Calculations on Ba₂VO₃F₃ [Cm] with PET-MAD, harmonic (on a structure that the potential relaxed and DFT didn't) yield an edge ratio ν_high/ν_low of the lowest-lying vibrational band gap predicted by an ML potential (1 for a gapless spectrum) of 1.19, a MLIP zero-point energy E_ZPE of 53.6 meV per atom, a S_vib (298 K, MLIP) of 243.0 J/(mol K) and a harmonic phonon heat capacity at 298 K calculated with a machine-learned potential of 185.4 J/(mol K).

Calculations on ordered LaI₀.₅Cl₀.₅O₃ [P1] (element: I) with a learned potential, harmonic, at constant volume, on a structure that the potential relaxed and DFT didn't yield a harmonic phonon heat capacity at 298 K calculated with a machine-learned potential of 96.5 J/(mol K).

Calculations on delafossite CuAlO₂ [R-3m] with PET-OMAD-S (machine-learned potential) yield an entropy at 298.15 K of 67.36 J/(mol K). When it is measured, the standard entropy is 67 J/(mol K) (298 K).

With PBEsol, we obtain for Zn₄SO₃ [P-43m] a mean linear expansion coefficient α at room temperature of 5.286 ppm/K, a mean Gruneisen parameter ⟨γ⟩ (300 K) of 0.750, a molar heat capacity at constant pressure and 300 K of 168.32 J/(mol K) and an entropy at 298.15 K of 197.12 J/(mol K).

With PBEsol, harmonic, at constant volume, we obtain for LiPF₆ [R-3] a harmonic C_v(298 K) from PBEsol of 144.8 J/(mol K).

Calculations on Ir2AlGe2 [P-3m1] (element: Ge) with PBEsol, harmonic yield a PBEsol first phonon gap edge ratio (upper/lower, 1 if gapless) of 1.2, a phonon zero-point energy (ZPE) with the PBEsol functional of 31.0 meV per atom, a S_vib (298 K, PBEsol) of 172.5 J/(mol K), a normalized first moment of the Ge partial phonon DOS (PBEsol) of 168 cm⁻¹, a mean force constant of Ge (PBEsol) of 140 N/m and a DFT-PBEsol per-axis ⟨u²⟩^(1/2) of Ge at T = 0 K of 0.0405 angstrom.

Calculations on rock-salt SrO [Fm-3m] with PBE yield a mean linear expansion coefficient α at room temperature of 14.29 ppm/K, a mean Gruneisen parameter ⟨γ⟩ (300 K) of 1.699, a molar heat capacity at constant pressure and 300 K of 46.26 J/(mol K) and an entropy at 298.15 K of 56.90 J/(mol K). In experiments on SrO (Fm-3m), the linear thermal expansion coefficient is 13.7 10⁻⁶/K (295 K, compiled room-temperature measurements), the Grüneisen parameter is 1.74, the heat capacity is 45 J/(mol K) (298 K) and the standard entropy is 55.42 J/(mol K) (298.15 K).

Calculations on Ni3MnO4 [I4/mmm] with harmonic phonons (r2SCAN+U, with PBE+U's Born charges) yield a r2SCAN+U top-to-bottom frequency ratio of the first phonon gap (1 if gapless) of 1, a zero-point energy (r2SCAN+U) of 57.2 meV per atom, a vibrational entropy at 298 K (r2SCAN+U) of 158.4 J/(mol K) and a harmonic isochoric heat capacity at 298 K from r2SCAN with a Hubbard U correction of 164.0 J/(mol K).

Calculations on MoO₃ [P-1] with PET-MAD, harmonic, on a structure that the potential relaxed and DFT didn't yield an edge ratio ν_high/ν_low of the lowest-lying vibrational band gap predicted by an ML potential (1 for a gapless spectrum) of 1.06, a MLIP zero-point energy E_ZPE of 73.1 meV per atom and a S_vib (298 K, MLIP) of 80.0 J/(mol K). Experiment gives MoO3 (orthorhombic, Pnma) a standard entropy of 77.7 J/(mol K) (298 K).

Calculations on AlB2-type LuB2 [P6/mmm] with PBEsol, harmonic yield a PBEsol first phonon gap edge ratio (upper/lower, 1 if gapless) of 1.93, a phonon zero-point energy (ZPE) with the PBEsol functional of 78.2 meV per atom, a S_vib (298 K, PBEsol) of 49.8 J/(mol K) and a harmonic C_v(298 K) from PBEsol of 52.2 J/(mol K).

Calculations on CuBe2 [Fd-3m] with r2SCAN, harmonic yield a r2SCAN ratio of the top to the bottom of the first phonon gap (1 if gapless) of 1.44, an E_ZPE (r2SCAN) of 75.3 meV per atom and a r2SCAN vibrational entropy at 298 K of 49.8 J/(mol K).

Calculations on Hf₁₄Bi [R-3] with a learned potential, quasi-harmonic to first order, at constant pressure, on a structure that the potential relaxed and DFT didn't yield a C_p at room temperature (MLIP) of 369 J/(mol K).